First-principles data

anatase (titanium dioxide) (ε_[110] = +1%, uniaxial) was studied in SCAN, where its strain energy equals 0.527 meV atom⁻¹ and its σ (uniaxial, tension positive) equals 1.898 GPa. Within r2SCAN, SrLa3ZnGa5 (#38) is found to have a volume per atom of 26.2 Å3/atom. Within r2SCAN, EuCuBi (P63/mmc) is found to have a maximum on-site magnetic moment of 6.91 μB, a μ_0M_s of 1.04 T, an abs((N_↑ − N_↓)/(N_↑ + N_↓)) at E_F of 94 % and a ferromagnetic stabilization energy relative to the lowest competing magnetic order of 4 meV per magnetic atom. As measured, it has a saturation moment per atom of 2.43 μB (hexagonal ZrBeSi-type, single crystal, in a saturating field, along c, 2 K, isothermal magnetisation up to 16 T). KBa2NPo (#63) was studied in r2SCAN+rVV10, where its density equals 5.33 g/cm³, its E_hull (compound itself excluded from the hull) equals 19 meV atom⁻¹ and its cohesive energy (E_coh) equals 3.57 eV atom⁻¹. LaSbO3 (#107) was studied in r2SCAN, where its formation energy per atom equals -2.42 eV atom⁻¹. Mn3V2O8 (R-3m) (double counting: following, kelvin: 600) was studied in PBEsol+DMFT at 600 K, where its spectral weight on magnetic ions normalised to the total at the poorer edge of the DMFT energy gap, assigned 0 if there is no gap or a broad band sets it equals 0.0 % and its DMFT average long-lived local moment per Mn atom equals 4.8 μB. Within MS2, AlBN2 (#160) is found to have a conduction-band effective mass of 0.41 m_0. beta-cristobalite SiO2 (I-42d) (at 8 GPa) was studied in r2SCAN, where its volume per atom equals 11.7 Å3/atom. In experiments on SiO2 (P3121) at ambient pressure, the volume is 12.58 Å³/atom (diffraction).